First-principles data

cubic Cs3Sb [Fm-3m] / the RPA on the volume (on PBEsol's orbitals) / equilibrium volume V0 within the random phase approximation (RPA): 46.76 A^3/atom
Mg3BN3 [P63/m] / the RPA on the volume (on PBEsol's orbitals) / equilibrium volume V0 within the random phase approximation (RPA): 10.15 A^3/atom; vs experiment: Mg3BN3 (P63/mmc): volume 12.46 Å³/atom (diffraction)
Li5CuO2S [P4/mmm] / the RPA on the volume (on PBEsol's orbitals) / equilibrium volume V0 within the random phase approximation (RPA): 12.41 A^3/atom
BeAl2S4 [Fd-3m] / the RPA on the volume (on PBEsol's orbitals) / equilibrium volume V0 within the random phase approximation (RPA): 16.37 A^3/atom
NaYZrS4 [P2/m] / the RPA on the volume (on PBEsol's orbitals) / equilibrium volume V0 within the random phase approximation (RPA): 23.58 A^3/atom
NaAlSnO4 [P-6] / the RPA on the volume (on PBEsol's orbitals) / equilibrium volume V0 within the random phase approximation (RPA): 10.59 A^3/atom
Li8O(BO3)2 [P-1] / the RPA on the volume (on PBEsol's orbitals) / equilibrium volume V0 within the random phase approximation (RPA): 8.47 A^3/atom
Na2Nb4O11 [P1] / the RPA on the volume (on PBEsol's orbitals) / equilibrium volume V0 within the random phase approximation (RPA): 12.28 A^3/atom; vs experiment: Na2Nb4O11 (C2/c): volume 12.01 Å³/atom (diffraction)
Li8SnO6 [R-3] / the RPA on the volume (on PBEsol's orbitals) / equilibrium volume V0 within the random phase approximation (RPA): 8.75 A^3/atom; vs experiment: volume 8.77 Å³/atom (diffraction)